Simulation summary

Within PBEsol+DMFT, tetragonal TiTa<sub>2</sub>Ge<sub>2</sub> [P4/mbm, no. 127] is found to have an electronic heat capacity coefficient γ of 3.655 mJ/(mol K²).
Within PBEsol+DMFT, C14 TiZn2 [P63/mmc] is found to have an electronic heat capacity coefficient γ of 16.170 mJ/(mol K²).
orthorhombic La<sub>4</sub>NiAl<sub>3</sub> [Pmm2, no. 25] was studied in PBEsol+DMFT, where its electronic heat capacity coefficient γ equals 22.736 mJ/(mol K²).
Within PBEsol+DMFT, the (100) surface of orthorhombic Ti<sub>2</sub>Co<sub>3</sub>Al [Cmmm, no. 65] (4.1 Å thick layer) is found to have an electronic heat capacity coefficient γ of 25.896 mJ/(mol K²).
Within PBEsol+DMFT, the (001) surface of Hf2V2C3 [C2/m] (14.9 Å film) is found to have an electronic heat capacity coefficient γ of 12.593 mJ/(mol K²).
Within PBEsol+DMFT, tetragonal VCuGa<sub>2</sub> [P4/mmm, no. 123] is found to have an electronic heat capacity coefficient γ of 3.808 mJ/(mol K²).
Within PBEsol+DMFT, β-molybdenum monoboride (MoB) [Cmcm, no. 63] (+1% (100) biaxial strain) is found to have an electronic heat capacity coefficient γ of 2.380 mJ/(mol K²). As measured, unstrained MoB (phase not stated) has a Sommerfeld coefficient of 2.32 mJ/(mol K²).
Within PBEsol+DMFT, MnGe [P213] (+1.5% uniaxial strain along [001]) is found to have an electronic heat capacity coefficient γ of 21.22 mJ/(mol K²). In the lab, unstrained MnGe (P213) shows a Sommerfeld coefficient of 16 mJ/(mol K²).
Within PBEsol+DMFT, monoclinic Co<sub>2</sub>Pt<sub>2</sub>Ni<sub>5</sub> [C2/m, no. 12] is found to have an electronic heat capacity coefficient γ of 176.49 mJ/(mol K²).
Within PBEsol+DMFT, MnGa2 [P4/mmm] is found to have an electronic heat capacity coefficient γ of 30.75 mJ/(mol K²).
Within PBEsol+DMFT, Co2Cu2Al [I4/mmm] is found to have an electronic heat capacity coefficient γ of 27.815 mJ/(mol K²).
Within PBEsol+DMFT, tetragonal Mg<sub>2</sub>CoPtCu<sub>4</sub> [I4/mmm, no. 139] (remark: not the ground state) is found to have an electronic heat capacity coefficient γ of 42.504 mJ/(mol K²).
Within PBEsol+DMFT, the (110) surface of tetragonal Ti<sub>5</sub>Zn<sub>4</sub>Al [P4/mmm, no. 123] (4.0 Å thick layer) is found to have an electronic heat capacity coefficient γ of 117.0 mJ/(mol K²).
Within PBEsol+DMFT, monoclinic Mg<sub>2</sub>RuIrZn<sub>2</sub> [Cm, no. 8] (periodic 2/2 multilayer) is found to have an electronic heat capacity coefficient γ of 15.834 mJ/(mol K²).
monoclinic Ni<sub>2</sub>CoAuSe<sub>8</sub> [C2/m, no. 12] was studied in PBEsol+DMFT, where its electronic heat capacity coefficient γ equals 14.62 mJ/(mol K²).
Within PBEsol+DMFT, L12 Pd<sub>3</sub>Sn [Pm-3m, no. 221] is found to have an electronic heat capacity coefficient γ of 1.740 mJ/(mol K²).
Within PBEsol+DMFT, hexagonal Y<sub>3</sub>IrNi<sub>2</sub>Al<sub>3</sub> [P-62m, no. 189] (at the lattice parameters of Y<sub>3</sub>IrPd<sub>2</sub>Al<sub>3</sub>) is found to have an electronic heat capacity coefficient γ of 15.759 mJ/(mol K²).
trigonal NiAg<sub>2</sub>In<sub>3</sub> [P3m1, no. 156] was studied in PBEsol+DMFT, where its electronic heat capacity coefficient γ equals 8.196 mJ/(mol K²).
Within PBEsol+DMFT, Nb6PdRh [Pm-3] is found to have an electronic heat capacity coefficient γ of 16.128 mJ/(mol K²).
tetragonal CrIr<sub>6</sub>Pd [P4/mmm, no. 123] was studied in PBEsol+DMFT, where its electronic heat capacity coefficient γ equals 21.960 mJ/(mol K²).
Within PBEsol+DMFT, hexagonal nickel trialuminide (NiAl3) [P6<sub>3</sub>/mmc, no. 194] is found to have an electronic heat capacity coefficient γ of 4.912 mJ/(mol K²).
Within PBEsol+DMFT, tetragonal ZrNb<sub>2</sub>W [P4/mmm, no. 123] is found to have an electronic heat capacity coefficient γ of 13.784 mJ/(mol K²).
monoclinic RuNiCo<sub>4</sub> [C2/m, no. 12] was studied in PBEsol+DMFT, where its electronic heat capacity coefficient γ equals 116.34 mJ/(mol K²).
orthorhombic chromium monocarbide (CrC) [Cmcm, no. 63] was studied in PBEsol+DMFT, where its electronic heat capacity coefficient γ equals 3.202 mJ/(mol K²).